Calculated properties

## InSeTe in C2/m, no. 12
r2SCAN+rVV10 results
exfoliation energy: 24.8 meV/Å^2

## InP₁₋ₓSbₓ (x = 0.9375)/MgTe, coherently strained to (110)-oriented MgTe
HSE06 + spin-orbit coupling results
remark: this method failed a lab check: barrier for electrons
band offset CBM(MgTe) − CBM(InP₀.₀₆₂₅Sb₀.₉₃₇₅): 1.38 eV

## Ga₄GeSb₂Te in I4̄2m, no. 121, Mg(Ga) defect
r2SCAN+rVV10 with HSE06 band edges results
E(−/0) - E_VBM: 0.01 eV
E_CBM - E(−/0): 0.90 eV

## TiPd₈Sn₂ intermetallic in C2/m, no. 12, 119Sn Mössbauer spectrum
DFT-r2SCAN results
Sn IS vs. CaSnO₃ or SnO₂: 1.58 mm/s
Sn Mössbauer ΔE_Q: -0.88 mm/s
electric field gradient (EFG) V_zz at tin nuclei: 9.59 ×10²¹ V/m²
EFG asymmetry parameter η at the Sn site: 0.81

## ordered GeTe₀.₇₅Se₀.₂₅ in R3m, no. 160
r2SCAN and r2SCAN+rVV10 results
ε_s: 92.5

## CsAlTe₂ (cesium aluminum telluride) in C2/c, no. 15
DFT-r2SCAN results
crystallographic density D_x: 4.28 g/cm³
energy relative to the most stable decomposition products: -102 meV/atom
cohesion energy: 3.23 eV per atom

## BaTaS3 in Pm-3m
DFT-r2SCAN results
computed band gap with SOC: 0.00 eV

## P4/mmm BaNb4O6(001) on Pa-3 RuTe2(100)
r2SCAN+rVV10 results
shortest interatomic distance across the interface: 3.51 Å
interface dipole potential: -3.66 eV

## WNi₂Rh₂ intermetallic in C2/m, no. 12
DFT-r2SCAN results
ε″ (interband, 3 eV): 28
ε″ (interband, 5 eV): 8.6

## Ti₃Cu intermetallic in Pm3̄n, no. 223
DFT-HSE06 results
volume per atom: 15.4 Å³/atom
experiment: Ti3Cu (P4/mmm): volume = 15.53 Å³/atom (diffraction)

## La2SiO4Se in Pbcm, O vacancy, site 8e at 0.23 0.58 0.03
DD-RSH-CAM results
remark: further charges may be stable
E(0/2+) - E_VBM: 1.38 eV
E_CBM - E(0/2+): 3.03 eV
E(2−/0) - E_VBM: 3.82 eV
E_CBM - E(2−/0): 0.59 eV

## cinnabar CdTe in P3₁21, no. 152, Se(Te) defect, substitution level 1/12
DFT-HSE06 results
computed width of the largest electronic gap close to E_F: 0.948 eV
computed E_gap (HOMO-LUMO): 0.948 eV
experiment: undoped CdTe (F-43m): band gap = 1.56 eV (bulk)

## Sc₅Si₃ (scandium silicide) in P6₃/mcm, no. 193
PBE+D3 results
formation energy: -0.83 eV per atom
experiment: formation enthalpy = -719.1 kJ/mol (solute-solvent drop calorimetry at 1473 K)

## ZrIrZn intermetallic in Pnma, no. 62
DFT-r2SCAN results
formation energy: -0.72 eV per atom

## TeSe in P1, Br on Se's site, site 1a at 0.5 0.23 0.68, in the growth that favours it most
r2SCAN+rVV10 with HSE06 band edges results
remark: further charges may be stable
defect formation energy at the valence band maximum (q = +1): 0.68 eV
defect formation energy at the valence band maximum (q = 0): 1.41 eV

## Zr₃PdC (zirconium palladium carbide) in Cmcm, no. 63
DFT-r2SCAN results
modulus of rigidity: 68.7 GPa
elastic modulus: 179 GPa
ν: 0.30
crystallographic density D_x: 7.35 g/cm³
bulk modulus: 149 GPa
elastic anisotropy (universal index): 0.15

## KSH in P21/m
DFT-r2SCAN results
formation energy: -0.91 eV per atom
experiment: KSH (R-3m): formation enthalpy = -265.1 kJ/mol, or -0.91586 eV/atom (298 K)

## Mg3Ni3MnO8 in R-3m
r2SCAN+U results
K_0: 168 GPa

## ZrV₂ intermetallic in I4/mmm, no. 139
SCAN+rVV10 results
N(E) within ~0.2 eV of E_F: 1.220 states/eV per atom
⟨v_F⟩: 2.795 10⁵ m/s

## C₁₀H₅F₅Fe in P2₁/m, no. 11
r2SCAN+rVV10 results
electron m* (∥ a): 0.87 m_0
electron mass parallel to the b-axis: 29 m_0

## monoclinic Gd₃BiO₃(100)/hexagonal Si₃N₄(101̄0) junction
r2SCAN+rVV10 with HSE06 band edges results
remark: 4f levels left out
band offset VBM(Gd₃BiO₃) − VBM(Si₃N₄): 3.18 eV
band offset CBM(Gd₃BiO₃) − CBM(Si₃N₄): -1.99 eV

## Ba₂Cl₂S in P3̄m1, no. 164
PBE0 results
computed minimum direct band gap: 5.248 eV

## RbErO₂ (rubidium erbium oxide) in R3̄m, no. 166
r2SCAN+rVV10 results
formation energy: -3.07 eV per atom

## Mg₂HgTe₃ (magnesium mercury telluride) in Imm2, no. 44, temperature: 600, bands: hse06, carriers: electrons, doping: 19
AMSET without the carriers' screening of phonons (r2SCAN's bands fitted to HSE06's, with spin-orbit coupling) results
AMSET electron drift mobility at T = 600 K: 80 cm²/Vs
second-best-axis μ_n at 600 K computed with AMSET: 73 cm²/Vs
POP share of the total electron scattering rate at 600 K (pure crystal): 97 %
electron POP scattering rate at 600 K (undoped crystal): 120.0 per ps
μ_e (n = 10¹⁹ cm⁻³, 600 K, AMSET): 65 cm²/Vs
electrical conductivity at an electron concentration of 10¹⁹ cm⁻³ and 600 K (AMSET): 104 S/cm

## OsSbTe in P2₁, no. 4
r2SCAN+rVV10 results
K_0: 135 GPa

## Cu₄SSeTe₂ in I4̄2m, no. 121
DFT-r2SCAN results
electric field gradient (EFG) V_zz at copper nuclei: -4.12 ×10²¹ V/m²
EFG asymmetry parameter η at the Cu site: 0.77
magnitude of the Cu quadrupole coupling constant: 21.9 MHz
Cu NQR frequency ν_NQR (highest line): 12.0 MHz
electric field gradient (EFG) V_zz at tellurium nuclei: -16.4 ×10²¹ V/m²
EFG asymmetry parameter η at the Te site: 0.00

## AgNi/a-HfO₂
DFT-r2SCAN results
remark: a learned potential made the glass; this method failed a lab check: effective work function on HfO₂
EWF: 4.081 eV

## Sr₆AlFeO₂ (strontium aluminum iron oxide) in Fm3̄m, no. 225, -0.5% [111] uniaxial strain
DFT-PBEsol results
a-axis lattice constant: 10.15 Å
crystallographic density D_x: 4.074 g/cm³
mean distance to the closest neighbouring atom: 2.745 Å
smallest first-neighbour distance of strontium: 2.536 Å
distance from strontium to the furthest atom in its first coordination sphere: 2.537 Å
strain averaged over the two transverse directions: 0.097 %

## Cu(NH₃)₂CO₃ in P2₁/c, no. 14
r2SCAN+rVV10 results
separation of the two highest valence bands in the VBM spin channel: 0.00 eV

## Ba3LaTiV3O12 in R-3m, double counting: following, bands: r2scan, kelvin: 600
r2SCAN+DMFT at 600 K results
smaller of the magnetic-ion shares of the valence and conduction band edge states in DMFT, taken as 0 when no gap exists or a wide band sets it: 0.00 %

## ZrVNb₂N₄ (zirconium vanadium niobium nitride) in Pmm2, no. 25, in the unit cell of ZrTaNb₂N₄
DFT-PBEsol results
N(E) within ~0.2 eV of E_F: 0.471 states/eV per atom

## BeCN₂ in I4̄2d, no. 122, electron transport
HSE06 + spin-orbit coupling results
max. power factor/τ (T = 300 K): 8.3 ×10¹⁰ W/(m K² s)
max. power factor/τ (T = 600 K): 28 ×10¹⁰ W/(m K² s)
max. power factor/τ (T = 900 K): 44 ×10¹⁰ W/(m K² s)